First-principles data

CaAuBi [P6₃mc] was studied in hybrid DFT (HSE06), where its calculated bandgap equals 0.0 eV.
Within Boltzmann equation in PET-MAD (on a structure that the potential relaxed and DFT didn't), NaReN₂ [R3m] (temperature: 300) is found to have a phonon mean free path at 50% cumulative lattice thermal conductivity at room temperature (BTE, machine-learning potential) of 96.0 nm.
Within DFT (r2SCAN), L12 TaCo3 [Pm-3m] is found to have a net spin moment of 0.5 μ_B/atom.
Within DFT-PBEsol, LaY3S4 [Pm-3m] is found to have a formation energy of -2.1 eV/atom.
LaCu₂Ge₂ [I4/mmm] was studied in DFT-PBE, where its volume per atom equals 18 Å³ per atom.
Within PBE+D4, CdCl2 [R-3m] (+0.8% uniaxial strain along [11-20]) (remark: without LO-TO splitting) is found to have an ω_max(Γ) of 220 cm-1.
As measured, LuH2 (Fm-3m) has a volume of 10.62 Å³/atom (diffraction). Within DFT-PBE, cubic lutetium dihydride is found to have a volume per atom of 10 Å³ per atom.
Within a learned potential, on slabs that it relaxed and DFT didn't, SrZrF6 [Cmme] is found to have an average surface energy of the equilibrium crystal shape from slabs relaxed with a machine-learned potential rather than DFT of 0.55 J m-2, a surface area share of the dominant form in the equilibrium morphology (slabs relaxed by ML potential, not DFT) of 33 %, a flatness of the Wulff construction from slabs optimized with a machine-learned interatomic potential and not with DFT of 1.39, an elongation of the Wulff construction from slabs optimized with a machine learning interatomic potential but not with DFT of 1.06 and a sphericity of the equilibrium crystal shape from slabs relaxed with a machine-learning potential rather than DFT of 0.92.